Simulation summary

| formula | symmetry | functional | result | observed |
|---|---|---|---|---|
| strontium carbonate | Ama2, orthorhombic | HSE06 | V/N 14.4 Å^3/atom | SrCO3 (Pnma): volume 12.95 Å³/atom (diffraction) |
| CuIn2S3Se | P1, triclinic | r²SCAN | mean phonon frequency ⟨ω⟩ for Cu atoms 133 cm-1; mean phonon frequency ⟨ω⟩ for In atoms 117 cm-1; mean phonon frequency ⟨ω⟩ for Se atoms 138 cm-1; mean phonon frequency ⟨ω⟩ for S atoms 235 cm-1 | - |